Computed values

## Co₅Mn [Cmmm, no. 65]
DFT (r2SCAN) results
mean Bader charge (Mn): 0.45 e
mean Bader charge (Co): -0.09 e

## Ag₂BaGeSe₂S₂ [C2, no. 5]
r2SCAN+rVV10 results
electrons per atom (filled shells, Ge 4p): 2.2
electrons per atom (filled shells, Se 4p): 4.8
band centre from the valence band top (filled shells, Se 4p): -3.45 eV
electrons per atom (filled shells, S 3p): 4.9
band centre from the valence band top (filled shells, S 3p): -3.70 eV

## Cu₃Ni [Cmmm, no. 65]
DFT (r2SCAN) results
resistivity at 300 K (a): 2.9 μΩ cm
resistivity at 300 K (b): 2.5 μΩ cm
resistivity at 300 K (c): 3.2 μΩ cm
measured: Cu0.75Ni0.25 (alloy, Fm-3m): resistivity = 30.6 μΩ cm (polycrystal, 293 K, annealed, nominal composition)

## Ca4SeSF4 [C2/m]
HISS results
calculated band gap: 4.65 eV

## Nb3RhIr2 [P4/mmm]
DFT (r2SCAN) results
field gradient Vzz (Rh): 4.77 ×10²¹ V/m²
field gradient's asymmetry (Rh): 0.00

## Ga₃PtSc₃ [C2/m, no. 12]
DFT (r2SCAN) results
mean Bader charge (Sc): 1.57 e
mean Bader charge (Pt): -1.88 e
mean Bader charge (Ga): -0.94 e

## swedenborgite (Be₄NaSbO₇)
hybrid DFT (HSE06) results
calculated least direct gap: 5.71 eV
calculated band gap with spin-orbit coupling: 5.72 eV
calculated least direct gap with spin-orbit coupling: 5.72 eV

## Mo₂B (101) on PdCoO₂ (011̄5)
r2SCAN+rVV10 results
work of separation: 4.30 J/m²
shortest distance across: 2.02 Å
contact potential: -0.22 eV

## Ta2Rh9Zn [P4/mmm]
DFT (r2SCAN) results
energy of formation: -0.48 eV per atom

## Rh₃RuNi₂ [Fddd, no. 70]
DFT (r2SCAN) results
field gradient Vzz (Ni): 0.94 ×10²¹ V/m²
field gradient's asymmetry (Ni): 0.79
quadrupole coupling size (Ni): 3.67 MHz
highest NQR line (Ni): 2.02 MHz

## Ir₂RuBa₄O₁₀ [Cmc2₁, no. 36]
DFT (r2SCAN) results
field gradient Vzz (Ru): -1.86 ×10²¹ V/m²
quadrupole coupling size (Ru): 20.7 MHz
highest NQR line (Ru): 6.22 MHz

## MgGa2Se2S2 [R-3m], interstitial H
hybrid DFT (HSE06) results
transition level above valence band (+1/-1): 2.02 eV
transition level below conduction band (+1/-1): 0.36 eV

## In₂AuCa₃ [P4/mmm, no. 123]
DFT (PBEsol) results
volume: 25.7 Å³ per atom

## OsNaCsO₄ [I4̄, no. 82], uniaxial strain ε = -1% along [001]
hybrid DFT (HSE06) results
calculated band gap: 2.40 eV

## Ga₅AuTe₈ [P4̄2m, no. 111], (001) surface plane
r2SCAN+rVV10 results
surface energy: 0.25 J/m²

## MnSb₂O₆Te [C2/c, no. 15]
r2SCAN+U results
Curie Weiss temperature: -14 K

## Al₂CdSiP₄ [I4̄, no. 82]
r2SCAN+rVV10 results
volume: 20.7 Å³ per atom

## AcCa₂LiSe₄ [P2/m, no. 10]
r2SCAN+rVV10 results
mean electron mass: 0.45 electron masses

## Ru₃YB₂ [P6/mmm, no. 191]
DFT (PBEsol) results
bulk modulus: 242 GPa

## Nb₄C₃N [R3̄m, no. 166]
DFT-LDA results
density: 8.19 g/cm³
energy above competing phases: 12 meV/atom
states at Fermi level: 0.30 per eV per atom

## Cd₃IrTa₄ [Pmmm, no. 47]
DFT (PBEsol) results
density of states within about 0.2 eV of the Fermi level: 0.583 states/eV per atom
shear modulus (Hill average): 63.57 GPa
Young's modulus (Hill average): 170.5 GPa
Poisson's ratio (Hill average): 0.341
longitudinal speed of sound in a polycrystal: 4.196 km/s
transverse speed of sound in a polycrystal: 2.061 km/s

## Y2Pt3 [C2/m]
DFT (r2SCAN) results
states at Fermi level with spin-orbit coupling: 0.53 per eV per atom
cohesive energy with spin-orbit coupling: 5.95 eV/atom

## PuK₂Cl₅ [Pnma, no. 62]
r2SCAN+U results
volume: 27.9 Å³ per atom
measured: volume = 27.54 Å³/atom (diffraction)

## IrRh₂Mn [P4/mmm, no. 123]
DFT (r2SCAN) results
remark: metallic, and in good metals electrons carry most of the heat
bulk over shear modulus: 1.89
longitudinal sound speed: 5.53 km/s
transverse sound speed: 3.08 km/s
mean sound speed: 3.43 km/s
Debye temperature: 427 K
minimum lattice thermal conductivity: 1.1 W/(m K)